Calculated properties

* triclinic magnesium pyroborate, oxygen self-interstitial: HSE06 ε(+1/0) − E_v 0.46 eV, donor ionization energy (+1/0) 6.72 eV, ε(0/-2) − E_v 2.35 eV, E_c − ε(0/-2) 4.82 eV
* triclinic MoV2O8 (space group P-1, triclinic): r2SCAN+rVV10 volume 13 Å³ per atom; vs experiment: MoV2O8 (Cmm2): volume = 13.18 Å³/atom (diffraction)